Simulation summary

Within DFT-r2SCAN, NaBaNiH3 [P63/mmc] is found to have an atomic volume of 14.4 Å³/atom.
In$_{2}$SnC [P6$_{3}$/mmc, no. 194] was studied in HISS, where its atomic volume equals 19.4 Å³/atom.
Within DFT-r2SCAN, CrMnAl4 [P4/mmm] is found to have an atomic volume of 14.1 Å³/atom.
Within DFT-r2SCAN, Hf15CdSi16 [Cm] is found to have an atomic volume of 17.1 Å³/atom.
CuCrF$_{8}$ [I4/m, no. 87] was studied in r2SCAN+U+rVV10, where its atomic volume equals 13.2 Å³/atom.
NiS$_{6}$F$_{2}$ [C2/m, no. 12] was studied in r2SCAN+rVV10, where its atomic volume equals 17.2 Å³/atom.
Within r2SCAN+D3(BJ), tetragonal Ti2SiPTe2 [P-4m2] is found to have an atomic volume of 19.9 Å³/atom.
Cs2SrPb2Se4 [C2/m] (-0.5% biaxial strain in the (001) plane) was studied in DFT-HSE06, where its atomic volume equals 37.3 Å³/atom.
Experimentally, RbY(SeO3)2 (Pnma) has a volume of 17.33 Å³/atom (298 K, diffraction). Within DFT-r2SCAN, RbY(SeO3)2 [Pnma] is found to have an atomic volume of 17.6 Å³/atom.
Within r2SCAN+rVV10, AgRh2O4 [R-3m] is found to have an atomic volume of 11.9 Å³/atom.
Fe2As3 [R-3c] was studied in DFT-r2SCAN, where its atomic volume equals 15.9 Å³/atom.
Ca$_{3}$PbI$_{8}$ [R-3m, no. 166] was studied in r2SCAN+rVV10, where its atomic volume equals 41.1 Å³/atom.
Within DFT-r2SCAN, LaBiSnO$_{6}$ [P-31c, no. 163] is found to have an atomic volume of 15.0 Å³/atom.
Mg2Ge2P3As [C2] was studied in WC, where its atomic volume equals 22.7 Å³/atom.
Within WC, RbInSe [P2$_{1}$/m, no. 11] is found to have an atomic volume of 33.5 Å³/atom.
Within r2SCAN+rVV10, HfZrNi$_{2}$Si$_{2}$Ge$_{2}$ [Pmm2, no. 25] (SL with (m, n) = (1, 1)) is found to have an atomic volume of 15.3 Å³/atom.
Within DFT-PBEsol, Sc$_{4}$C$_{3}$ [I-43d, no. 220] is found to have an atomic volume of 13.0 Å³/atom.
Experiment gives SrI2 (Pbca) a volume of 41.45 Å³/atom (diffraction). SrI$_{2}$ [R-3m, no. 166] was studied in rev-vdW-DF2, where its atomic volume equals 45.1 Å³/atom.
Nb$_{6}$PdSn [Cmmm, no. 65] was studied in DFT-r2SCAN, where its atomic volume equals 17.9 Å³/atom.
Sc$_{2}$GeSb [Cmcm, no. 63] was studied in DFT-r2SCAN, where its atomic volume equals 22.2 Å³/atom.
Within DFT-r2SCAN, LaGaAl2 [Ama2] is found to have an atomic volume of 22.1 Å³/atom.
Measurements on PtGe (Pnma) find a volume of 16.14 Å³/atom (diffraction). Within DFT-r2SCAN, MnP-type PtGe [Pnma] is found to have an atomic volume of 16.4 Å³/atom.
TaRu$_{2}$Al$_{5}$ [I4/mmm, no. 139] (at a pressure of 6 GPa) was studied in vdW-DF3-opt1, where its atomic volume equals 14.3 Å³/atom.
La$_{4}$Bi$_{2}$PTe [P2/m, no. 10] was studied in r2SCAN+rVV10, where its atomic volume equals 33.3 Å³/atom.
Within optB88-vdW, NbPd6Sn [P4/mmm] is found to have an atomic volume of 16.1 Å³/atom.
Within DFT-r2SCAN, Ag$_{2}$HgSiSeS$_{3}$ [Cm, no. 8] is found to have an atomic volume of 23.1 Å³/atom.
Ca$_{3}$MgTe$_{4}$ [I4/mmm, no. 139] was studied in DFT-r2SCAN, where its atomic volume equals 31.1 Å³/atom.
Within DFT-PBEsol, Au$_{3}$SF$_{2}$ [Immm, no. 71] is found to have an atomic volume of 16.8 Å³/atom.
CsRbH$_{2}$ [P4/mmm, no. 123] ((110) in-plane biaxial strain of +2.4%) was studied in PBEsol+D3(BJ), where its atomic volume equals 23.5 Å³/atom.
Within r2SCAN+U, Fe$_{3}$CrSb$_{2}$(PO$_{4}$)$_{6}$ [R3, no. 146] is found to have an atomic volume of 13.1 Å³/atom.
Cs3Na2UCl9 [P-3m1] was studied in r2SCAN+U, where its atomic volume equals 32.4 Å³/atom.
In the lab, KNO3 (R3m) shows a volume of 15.04 Å³/atom (123 K, diffraction). γ-KNO$_{3}$ was studied in DFT-r2SCAN, where its atomic volume equals 14.9 Å³/atom.